Simulation summary

Calculations on TlPb4LaSe6 (I41/amd) with r²SCAN+rVV10 yield a volume per atom of 29.6 Å^3/atom. With r²SCAN+rVV10, we obtain for Cs$_{2}$Yb$_{2}$BiAs (P4mm) a volume per atom of 39.4 Å^3/atom. With MACE-MPA-0 (machine-learned potential), we obtain for ScCo$_{2}$Ga (Cmcm) (remark: doubtful: it relaxed to a cell whose proportions differ from the given one's by over 8%) a volume per atom of 14.2 Å^3/atom. Calculations on SrIr$_{2}$Al$_{2}$ (I4/mmm) with DFT (r2SCAN) yield a volume per atom of 19.0 Å^3/atom. Calculations on 1T-TaSe$_{2}$ (P$\bar{3}$m1) with rev-vdW-DF2 yield a volume per atom of 21.8 Å^3/atom. Measurements on TaSe2 (P63/mmc) find a volume of 21.67 Å³/atom (diffraction). Calculations on Ni$_{2}$PdPt$_{3}$Sb$_{6}$ (R$\bar{3}$) with DFT-PBEsol yield a volume per atom of 19.3 Å^3/atom. Calculations on La$_{2}$OsCuSi$_{4}$ (Amm2) with DFT (r2SCAN) yield a volume per atom of 18.9 Å^3/atom. Calculations on In$_{2}$Ga$_{2}$S$_{5}$Se (C2) with SCAN yield a volume per atom of 20.7 Å^3/atom. Calculations on La$_{2}$Ag$_{6}$Ga$_{3}$ (P$\bar{6}$2m) with DFT (r2SCAN) yield a volume per atom of 21.4 Å^3/atom. Calculations on PbSnCl$_{4}$ (P2$_{1}$/c) with r²SCAN+rVV10 yield a volume per atom of 28.7 Å^3/atom. With r²SCAN+U, we obtain for K$_{2}$NaNpBr$_{6}$ (P2$_{1}$/c) a volume per atom of 34.4 Å^3/atom. Calculations on Fe$_{4}$CoAl$_{2}$ (R$\bar{3}$m) (at 2 gigapascals) with EAM (force field) yield a volume per atom of 12.3 Å^3/atom.